{"compound": "rhombohedral SrMgS2O8", "space_group": "R-3", "method": "r²SCAN+D3(BJ)-ATM", "calculated maximum gap around the Fermi energy [eV]": 6.986, "calculated energy separation between the highest filled and lowest empty states [eV]": 6.986}
{"compound": "MgGeO3 ilmenite", "system": "Ru-for-Ge substitution (Ru_{Ge}), 25% Ru", "observed": "undoped MgGeO3 (Pbca): optical gap 5.68 eV (polycrystal, 295 K, diffuse reflectance)", "method": "HSE06", "calculated maximum gap around the Fermi energy [eV]": 1.935, "calculated energy separation between the highest filled and lowest empty states [eV]": 1.935, "net spin magnetic moment per cell [μ_B]": 2, "maximum atom-resolved spin moment [μ_B]": 1.615}
{"compound": "Pb5S2Se3", "space_group": "C2/m", "system": "Al substituting for Pb (next to 6 Se), 1 in 15", "method": "HSE06", "calculated maximum gap around the Fermi energy [eV]": 0.948, "calculated energy separation between the highest filled and lowest empty states [eV]": 0.000}
{"compound": "rhombohedral NaLa2TaO6", "space_group": "R3", "system": "S-for-O substitution (S_{O}) (site 1 of 2), 1 in 24", "method": "HISS", "remark": "doubtful: the cell isn't fully relaxed", "calculated maximum gap around the Fermi energy [eV]": 5.742, "calculated energy separation between the highest filled and lowest empty states [eV]": 5.742}
{"compound": "triclinic NaFeSO4F", "space_group": "P-1", "system": "Se-for-O substitution (Se_{O}) (site 4 of 4), 1 in 16", "method": "HISS", "calculated maximum gap around the Fermi energy [eV]": 5.131, "calculated energy separation between the highest filled and lowest empty states [eV]": 5.131, "net spin magnetic moment per cell [μ_B]": 0.000, "maximum atom-resolved spin moment [μ_B]": 3.572}
{"compound": "triclinic NaPSe3", "space_group": "P-1", "system": "neutral Na vacancy defect (Vac_{Na}), 30-atom cell", "method": "SG4", "calculated maximum gap around the Fermi energy [eV]": 1.100, "calculated energy separation between the highest filled and lowest empty states [eV]": 0.000}
{"compound": "tetragonal BaCu2O2", "space_group": "I4_1/amd", "system": "Re-for-Cu substitution (Re_{Cu}), 1 in 12", "method": "HSE06", "remark": "doubtful: the cell isn't fully relaxed", "calculated maximum gap around the Fermi energy [eV]": 1.201, "calculated energy separation between the highest filled and lowest empty states [eV]": 1.201}
{"compound": "monoclinic Tl2CO3", "space_group": "C2/m", "system": "neutral Tl vacancy defect (Vac_{Tl}) (4-fold site), 36-atom cell", "method": "HSE06", "calculated maximum gap around the Fermi energy [eV]": 3.285, "calculated energy separation between the highest filled and lowest empty states [eV]": 0.603, "net spin magnetic moment per cell [μ_B]": 1, "maximum atom-resolved spin moment [μ_B]": 0.261}
{"compound": "rhombohedral Cd4ZnSSe4", "space_group": "R3m", "system": "neutral Cd vacancy defect (Vac_{Cd}) (site 4 of 4), 30-atom cell", "method": "LC-ωPBE", "remark": "doubtful: the moment doesn't fit the electron count, so bands are partly filled on this k-mesh", "calculated maximum gap around the Fermi energy [eV]": 2.084, "calculated energy separation between the highest filled and lowest empty states [eV]": 0.000, "net spin magnetic moment per cell [μ_B]": 1, "maximum atom-resolved spin moment [μ_B]": 0.546}
{"compound": "CrGaSe3", "space_group": "Cc", "system": "Pb substituting for Cr, 1 in 6", "method": "HISS", "calculated maximum gap around the Fermi energy [eV]": 0.540, "calculated energy separation between the highest filled and lowest empty states [eV]": 0.480, "net spin magnetic moment per cell [μ_B]": 14, "maximum atom-resolved spin moment [μ_B]": 3.212}
{"compound": "rhombohedral Ba3W2O9", "space_group": "R-3c", "system": "Zn-for-W substitution (Zn_{W}), 1 in 4", "method": "HSE06", "calculated maximum gap around the Fermi energy [eV]": 2.186, "calculated energy separation between the highest filled and lowest empty states [eV]": 0.753, "net spin magnetic moment per cell [μ_B]": 4, "maximum atom-resolved spin moment [μ_B]": 0.700}
{"compound": "monoclinic CsRbTl2I4", "space_group": "P2/m", "system": "Hg-for-Tl substitution (Hg_{Tl}) (site 1 of 2), 1 in 8", "method": "r²SCAN", "calculated maximum gap around the Fermi energy [eV]": 2.202, "calculated energy separation between the highest filled and lowest empty states [eV]": 0.402}
{"compound": "monoclinic BaSn2O3", "space_group": "C2/c", "system": "As-for-O substitution (As_{O}) (site 2 of 2), 1 in 18", "method": "HISS", "calculated maximum gap around the Fermi energy [eV]": 0.758, "calculated energy separation between the highest filled and lowest empty states [eV]": 0.537, "net spin magnetic moment per cell [μ_B]": 1, "maximum atom-resolved spin moment [μ_B]": 0.258}
{"compound": "monoclinic MgZn2O3", "space_group": "Pm", "system": "Hg-for-Zn substitution (Hg_{Zn}) (site 4 of 4), 1 in 16", "observed": "MgZn2O3 (alloy, P63mc): band gap 3.99 eV (film, optical transmission)", "method": "HSE06", "calculated maximum gap around the Fermi energy [eV]": 2.717, "calculated energy separation between the highest filled and lowest empty states [eV]": 2.717}
{"compound": "tetragonal KTlCl2", "space_group": "P4/mmm", "method": "PBEsol", "calculated maximum gap around the Fermi energy [eV]": 1.898, "calculated energy separation between the highest filled and lowest empty states [eV]": 1.898}
{"compound": "monoclinic Ca5VO6", "space_group": "C2/m", "method": "HSE06", "remark": "not the ground state", "calculated maximum gap around the Fermi energy [eV]": 2.767, "calculated energy separation between the highest filled and lowest empty states [eV]": 2.767, "maximum atom-resolved spin moment [μ_B]": 2.465}